Calculated properties

Q: What does DFT-r2SCAN give for La3RhAg2 (Cmmm)?
A: The formation energy is -0.42 eV/atom.

Task: estimate the DFT-r2SCAN result for rhombohedral Pt2Mo3Ta3 (R32).
Answer: formation energy -0.34 eV/atom

Task: estimate the DFT-r2SCAN result for monoclinic Al4NPAs2 (Pm).
Answer: formation energy -0.69 eV/atom

Q: What does DFT-HSE06 give for triclinic AlCuSSe (P1) (ordered P1 structure with 58% unlike-atom pairs)?
A: The formation energy is -0.89 eV/atom.

Task: estimate the DFT-r2SCAN result for monoclinic AlZn3Sr3 (C2/m).
Answer: formation energy -0.23 eV/atom

Q: What does OFR2 give for trigonal ZrLiNaF6 (P312)?
A: The formation energy is -3.37 eV/atom.

Q: What does DFT-r2SCAN give for orthorhombic Al5Co6Y7 (Pmn2_1)?
A: The formation energy is -0.29 eV/atom.

Task: estimate the r2SCAN+rVV10 result for rhombohedral HfGe2Te4 (R-3m).
Answer: formation energy -0.43 eV/atom

Q: What does r2SCAN+rVV10 give for tetragonal Cu3NiCo2As3 (P4/nmm)?
A: The formation energy is -0.08 eV/atom.

Q: What does SevenNet-l3i5 (machine-learned potential) give for monoclinic Si5C3SnGe (Cm)?
A: The formation energy is 0.14 eV/atom.

Q: What does DFT-PBEsol give for Ge2SnSi3C6 (P1)?
A: The formation energy is 0.49 eV/atom.

Task: estimate the RPA@r2SCAN result for tetragonal AgNa2LiO2 (I4/mmm) (remark: doubtful: it includes the strain energy of another functional's geometry).
Answer: formation energy -1.22 eV/atom

Q: What does r2SCAN+rVV10 give for tetragonal TlLiS (P4/nmm)?
A: The formation energy is -0.94 eV/atom.

Q: What does PET-OMat-S (machine-learned potential) give for tetragonal CdPbTe2 (P4/mmm)?
A: The formation energy is -0.08 eV/atom.

Q: What does DFT-PBEsol give for monoclinic ordered Ba2CuAs0.5P0.5 (P2/m)?
A: The formation energy is -0.44 eV/atom.

Task: estimate the DFT-r2SCAN result for monoclinic WFeSr2O6.
Answer: formation energy -2.67 eV/atom

Q: What does DFT-r2SCAN give for orthorhombic Nb16Ba3O23 (Cmmm)?
A: The formation energy is -2.63 eV/atom.

Q: What does r2SCAN+SOC give for tetragonal RuNb5 (P4/mmm)?
A: The formation energy is -0.16 eV/atom.

Task: estimate the DFT-HSE06 result for rhombohedral Cu3KRb2As2 (R-3m).
Answer: formation energy -0.38 eV/atom

Task: estimate the DFT-PBEsol result for cubic InNb6Sb (Pm-3).
Answer: formation energy -0.17 eV/atom

Q: What does r2SCAN+rVV10 give for triclinic (NH4)4(H6TeO6)2(P4O12)·2H2O (P-1)?
A: The formation energy is -1.21 eV/atom.

Task: estimate the r2SCAN+rVV10 result for Rb2LiCaCl5 (Cmc21).
Answer: formation energy -2.44 eV/atom

Q: What does r2SCAN+SOC give for monoclinic ordered Ba0.5Ca0.5CuAs0.5P0.5 (C2/m) (remark: doubtful: it includes the strain energy of another functional's geometry)?
A: The formation energy is -0.93 eV/atom.

Task: estimate the DFT-r2SCAN result for hexagonal Al3Pd2U (P6/mmm) (remark: not the ground state).
Answer: formation energy -0.73 eV/atom

Q: What does DFT-r2SCAN give for tetragonal Mn2CrSbN (P4/mmm)?
A: The formation energy is -0.36 eV/atom.

Task: estimate the DFT-r2SCAN result for BaPb2MgO (P4/mmm).
Answer: formation energy -0.76 eV/atom

Task: estimate the DFT-PBEsol result for portlandite CaO2H2.
Answer: formation energy -1.95 eV/atom
As measured, it has a formation enthalpy of -986.1 kJ/mol (298.15 K, assessed experimental reference value).

Q: What does DFT-PBEsol give for orthorhombic HgAg2SiS4 (Pmn2_1)?
A: The formation energy is -0.37 eV/atom.

Q: What does r2SCAN+rVV10 give for monoclinic ZrU2Rb2Se6 (C2/m)?
A: The formation energy is -1.61 eV/atom.

Task: estimate the RPA@PBEsol result for trigonal Fe2Si (P-3m1) (FM ordering) (remark: doubtful: it includes the strain energy of another functional's geometry).
Answer: formation energy -0.25 eV/atom
Experiment gives Fe2Si (phase not stated) a formation enthalpy of -77.9 kJ/mol.

Q: What does DFT-r2SCAN give for Rb2Pt3Se2S2 (Fmm2) (1 + 1 superlattice)?
A: The formation energy is -0.83 eV/atom.

Q: What does r2SCAN+rVV10 give for orthorhombic Ag2TlRbCl4 (I222)?
A: The formation energy is -1.18 eV/atom.